Computed values

crystal	symmetry	system	experiment	theory	remark	result
CdPb2I6	C2/m	-	-	r2SCAN+rVV10	-	minimum optical phonon frequency ω_min at the Γ point (imaginary modes negative) 15.70 cm-1
LiAlGe	F-43m	-	-	r2SCAN + spin-orbit coupling	-	spin-orbit split-off energy 0.21 eV; valence-band spin-splitting energy 0.00 meV; energy separation of the spin-split conduction bands 0.00 meV
Y2InBi	Cmcm	-	-	r2SCAN+rVV10	-	mean Bader charge on yttrium atoms 1.63 e; mean Bader charge on indium atoms -1.50 e; mean Bader charge on bismuth atoms -1.77 e
Pb2SeS	C2/m	-	-	r²SCAN	-	highest phonon frequency at q = 0 for the cell used in the calculation 202.8 cm-1
a-(ZrO2)0.491(La2O3)0.138(SiO2)0.252(Y2O3)0.119	-	-	-	r2SCAN+rVV10	a learned potential made the glass; this method failed its lab check; its conductivities tend to be low	κ_AF(600 K) 0.924 W/m-K
Y8P4Se3	C2/m	-	-	r²SCAN	-	wavelength of the reflectance dip 600 nm; reflectivity at the dip wavelength 18 %
MgHf4In5	P4/mmm	-	-	r²SCAN	-	absorption cross section per unit volume of a small sphere in water from 400 to 700 nm 12 μm²/μm³; absorption cross section per unit volume of a small sphere in water from 700 to 1350 nm 5.8 μm²/μm³
Ba2Ag4Sn3Sb	P-4m2	-	-	r²SCAN	-	plasma frequency ω_p 4.05 eV; RMS Fermi velocity 6.05 ×10⁵ m/s; product of resistivity and mean free path 19.0 ×10⁻¹⁶ Ω m²; ω_p,min 2.69 eV; maximum plasma frequency 4.59 eV; ρλ product along the best axis 15.0 ×10⁻¹⁶ Ω m²
NaSr2AgCl6	R3	-	-	r²SCAN	-	total (electronic + ionic) dielectric constant 6.4
Li2Eu5O8	C2/m	-	-	r²SCAN	-	NN Li–O separation 1.85 angstrom; NN Eu–O separation 2.23 angstrom
La4Si2O7Se3	I41/amd	missing Se atom (v_{Se}), Wyckoff site 4a, x = 0, y = 0.75, z = 0.12	-	r2SCAN with HSE06 band edges	further charges may be stable	zero-phonon line energy E_ZPL for capture of a hole by the defect with charge +1 2.01 eV; relaxation energy for hole capture in charge state +1 0.70 eV; mean energy of the phonons coupled to hole capture by a centre of charge +1 40 meV; Huang–Rhys factor (lower bound) for hole capture in the +1 charge state 17.7; classical NMP hole-capture barrier (initial charge state +1) 0.61 eV; vertical emission energy for radiative hole capture by the +1 state 1.31 eV
wurtz-kesterite Ag2ZnSiS4	-	Fe incorporated on the Zn sublattice (Fe_{Zn}), growth conditions most conducive to defect formation	-	r2SCAN with HSE06 band edges	-	formation energy in the +1 charge state with the Fermi level at the valence band maximum -0.82 eV; formation energy in the 0 charge state with the Fermi level at the valence band maximum 0.02 eV; formation energy in the -1 charge state with the Fermi level at the valence band maximum 2.60 eV
PSe2S3F	P1	-	-	HISS	-	calculated direct band gap 2.450 eV
α-quartz SiO2	P3221	S on O's site next to a vacancy of Si	-	HSE06	S_O(+2) may not be converged; the host may rearrange around S_O(+2)	binding energy for (S_{O}-v_{Si})⁺² from S_{O}⁺² + v_{Si}⁰ (energy released on pairing) 12.84 eV
TaRuCoNi	Pmmm	-	-	SOGGA	without LO-TO splitting	top zone-centre optical mode 266 cm-1
Cu2VO3(AsO4)	Cm	-	-	r2SCAN and HSE06	-	largest longitudinal piezoelectric stress constant 1.76 C m⁻²; maximum longitudinal piezoelectric voltage coefficient 356 mV m/N; largest electromechanical coupling k_t² 41.6 %; k²_max (thickness-shear mode) 42.4 %; largest effective e_31 of a substrate-clamped film 2.84 C m⁻²
TaW5Mo4	P4/mmm	(001) plane strained biaxially by -1.5%	-	EAM (force field)	-	strain energy E_s 11.21 meV atom⁻¹; avg. in-plane stress (+ = tension) -7.457 GPa
Pb2Se5	P1	holes	-	r2SCAN + spin-orbit coupling	The undoped crystal's own electrons and holes change the coefficient by 10 μV/K or more up to 10¹⁸ per cm³ at 300 K, up to 10¹⁹ at 600 K and up to 10²⁰ at 900 K, and the second set's often at heavier doping and lower temperature too. Those values, of which some even have their sign reversed, hang on the gap, and on giving electrons and holes the same relaxation time. r2SCAN usually makes a gap too narrow. HSE06 gives these bands a gap of 0.59 eV	maximum PF/τ at 300 K 12 ×10¹⁰ W/(m K² s); maximum PF/τ at 600 K 31 ×10¹⁰ W/(m K² s); maximum PF/τ at 900 K 46 ×10¹⁰ W/(m K² s)
RhGa3	P42/mnm	-	RhGa3 (Cmc21): volume 15.56 Å³/atom (diffraction)	BLYP	-	average volume per atom 19.3 A^3/atom
Cu6TaNbSe8	F-43m	Cu-on-Nb antisite defect (Cu_{Nb})	-	r2SCAN with HSE06 band edges	-	ε(−2/−1) − E_v 1.99 eV; E_c − ε(−2/−1) 0.31 eV
C2H6CoO6	P21/c	-	-	r2SCAN+U+rVV10	-	bulk modulus B 30 GPa
Mg4NCl5	C2/m	-	-	r2SCAN+rVV10	-	NN Mg–N separation 2.12 angstrom; NN Mg–Cl separation 2.43 angstrom
a-As17Te83	-	-	-	r2SCAN+rVV10	a learned potential made the glass; this method failed its lab check; its conductivities tend to be low	κ_AF(100 K) 0.125 W/m-K; κ_AF(150 K) 0.129 W/m-K; κ_AF(200 K) 0.131 W/m-K; κ_AF(250 K) 0.131 W/m-K; κ_AF(400 K) 0.132 W/m-K; κ_AF(500 K) 0.132 W/m-K
a-In40O60 (at.%)	-	missing In atom (v_{In}), mean across sites	-	HSE06	this method failed its lab check; a learned potential made the glass	effective Hubbard correlation energy U of the defect in the -2 charge state -0.91 eV
Ba on H-terminated diamond(110)	-	-	-	r2SCAN with HSE06 band edges	this method failed its lab check	n-type SBH 3.41 eV; p-type SBH 1.89 eV
Ag2CdSiS4	Pc	carriers: electrons	-	HSE06	-	HSE06 minimum same-k energy spacing from the lowest conduction band to the next near the conduction band minimum (up to 5 eV) 1.28 eV
Y2MnTe7	Cmcm	-	-	r2SCAN+rVV10	-	maximum local magnetic moment 4.18 μB; J_s 0.00 T; absolute value of the spin polarization at E_F 0.00 %; energy change from FM to the most stable non-FM ordering -398 meV per magnetic atom
BaZnO2 (barium zincate)	P3121	K incorporated on the Ba sublattice (K_{Ba}), growth conditions most conducive to defect formation	-	r2SCAN with HSE06 band edges	further charges may be stable	formation energy in the +1 charge state with the Fermi level at the valence band maximum 2.07 eV; formation energy in the 0 charge state with the Fermi level at the valence band maximum 1.21 eV; formation energy in the -1 charge state with the Fermi level at the valence band maximum 1.84 eV
K2MoOCl5 (potassium oxopentachloromolybdate(V))	Pnma	-	-	r2SCAN+U+rVV10	-	mean local plus induced spin moment per Mo atom 1 μB
Rb2SnSe2S	P-1	-	-	r2SCAN+rVV10	-	calculated lowest direct bandgap 2.40 eV; calculated energy gap including spin-orbit interaction 2.30 eV
NaLi2Rh3S6	R-3	-	-	r²SCAN	-	enthalpy of formation -0.97 eV/atom
YCu2Zn5	Immm	-	-	r²SCAN	-	G 29.9 GPa; Young's modulus 81.2 GPa; Poisson ratio 0.36; crystal density 7.12 g/cm³; bulk modulus under hydrostatic loading 93.4 GPa; universal anisotropy 1.7